First-principles data

r2SCAN+rVV10 predicts that magnesiocoulsonite (V2MgO4) has an atomic volume of 10 A^3/atom. Measurements on it find a volume of 10.66 Å³/atom (diffraction).
GGA-PBE gives TlHg4F5 in Cm an atomic volume of 22 A^3/atom.